Simulation summary

We ran r2SCAN+rVV10 on MgHgTe2 in P3m1 and found that its shear modulus is 12.5 GPa, its Young's modulus is 34.1 GPa, its Poisson ratio is 0.36, its density is 5.85 g/cm³, its hydrostatic bulk modulus is 40.4 GPa and its universal anisotropy index is 0.32.
We ran HSE06 hybrid DFT on MgTe in Cmc21 and found that its calculated band gap is 2.01 eV. Experiment gives MgTe (F-43m) a band gap of 3.6 eV.
We ran r2SCAN meta-GGA on KTl3Mo2O8 in P-3m1 and found that its volume is 19.3 Å³/atom.
We ran WC on BaMn2BiAs in I4mm (remark: not the ground state) and found that its net magnetic moment is 0.86 μB/atom.
We ran r2SCAN+U on V6O11F in P1 and found that its field gradient Vzz (F) is -7.79 ×10²¹ V/m² and its field gradient's asymmetry (F) is 0.40.
When Li4GaIrO6 in C2 is calculated with r2SCAN meta-GGA, the hole mass (along b) is 1.5 m_e, the hole mass (along a) is 2.6 m_e and the hole mass (normal to the ab plane) is 33 m_e.
When Ta4GaC2 in Cmcm is calculated with r2SCAN meta-GGA, the states at the Fermi level is 0.37 per eV per atom.
When TiCu3S4 in P-43m is calculated with HSE06 hybrid DFT, the formation energy is -0.72 eV/atom.
When RbK3Os2O6 in P-3 is calculated with r2SCAN meta-GGA, the electron density of states mass is 36 m_e, the effective density of conduction states at 300 K is 5.4e+21 per cm³, the distance to the next conduction band of its spin is 0.00 eV, the hole density of states mass is 43 m_e, the effective density of valence states at 300 K is 7.1e+21 per cm³ and the distance to the next valence band of its spin is 0.00 eV.
We ran SevenNet-0 (machine-learned potential) on CsRbAlInO4 in P2/m and found that its formation energy is -1.73 eV/atom.
We ran r2SCAN + spin-orbit coupling on C6H8CdN10O4 in C2/c and found that its valence spin splitting is 0.00 meV, its valence spin splitting coefficient α is 0.00 eV Å, its conduction spin splitting is 0.00 meV and its conduction spin splitting coefficient α is 0.00 eV Å.
When K2CN4O5 in P21/c is calculated with r2SCAN meta-GGA, the hole mass (at 22° from [101]) is 21 m_e.